Q: What does r2SCAN+U give for F6In2MnZn (Fm-3m, No. 225)?
A: The distance to the next valence band of its spin is 0.00 eV.

Task: estimate the hybrid DFT (HSE06) result for K5(CN2)3 (Im-3m).
Answer: calculated gap of one spin 4.88 eV

Task: estimate the SCAN result for Ag2HfLiNaS4 (P-42m, No. 111) (-2% equibiaxial strain in (001)).
Answer: energy relative to the unstrained cell 5.908 meV/atom and mean in-plane stress, positive in tension -1.717 GPa

Q: What does DFT (r2SCAN) give for Sc6PdAl5 (Cmmm)?
A: The elastic constant (C44) is 75.5 GPa, the elastic constant (C55) is 81.4 GPa and the elastic constant (C66) is 12.6 GPa.

Task: estimate the r2SCAN with HSE06 band edges result for Eu on Tm's site in Tm4O4(BO3)Cl (P21/c) (site 4e at 0.32 0.61 0.78).
Answer: emission width at 300 K (hole capture at charge -1) 0.60 eV

Q: What does PET-MAD-S 1.6 (machine-learned potential) give for IrLaLu5Te2 (Amm2, No. 38)?
A: The volume is 26.2 Å³ per atom.

Task: estimate the DFT (r2SCAN) result for olivine-type ErGeNaO4.
Answer: volume 13.5 Å³ per atom

Task: estimate the DFT (r2SCAN) result for AgCu7 (Fm-3m, No. 225).
Answer: absorption of a small sphere in water (400 to 700 nm) 29 μm²/μm³ and absorption of a small sphere in water (700 to 1350 nm) 0.97 μm²/μm³

Q: What does r2SCAN+rVV10 give for Pbcn BiVO4(010) on Pbca HfO2(010)?
A: The work of separation is 2.10 J/m², the shortest distance across is 2.12 Å and the interface dipole is -0.09 eV.

Task: estimate the DFT (r2SCAN) result for La3Pd4Cu4 (Immm).
Answer: wavelength (dip in reflectance) 440 nm and reflectance (dip in reflectance) 45 %

Task: estimate the hybrid DFT (HSE06) result for Cd4PbSTe4 (R3m).
Answer: mean electron mass 0.24 electron masses

Q: What does r2SCAN+rVV10 give for AsSbSe3 (P21/c, No. 14)?
A: The energy of formation is -0.19 eV per atom.

Task: estimate the mBJ result for Mg3WN4 (C2/m) (+1% biaxial strain in the (001) plane).
Answer: hole mass (harmonic mean over directions) 0.980 m_e

Q: What does DFT (r2SCAN) give for Mg2RhZn3 (R-3m, No. 166)?
A: The mean Bader basin volume (Mg) is 6.4 Å³, the mean Bader basin volume (Rh) is 27.2 Å³ and the mean Bader basin volume (Zn) is 17.9 Å³.

Task: estimate the r2SCAN+SOC result for the B2Ga3NP4(11-20) surface (R3m, No. 160) (d_slab = 6.9 Å).
Answer: surface electron affinity 4.33 eV

Q: What does hybrid DFT (HSE06) give for Ca2Cl2CuO2 (I4/mmm, No. 139)?
A: The calculated band gap is 3.05 eV.
As measured, Ca2Cl2CuO2 (I4/mmm) has an optical gap of 2.04 eV (charge-transfer peak in steady-state reflectivity at room temperature).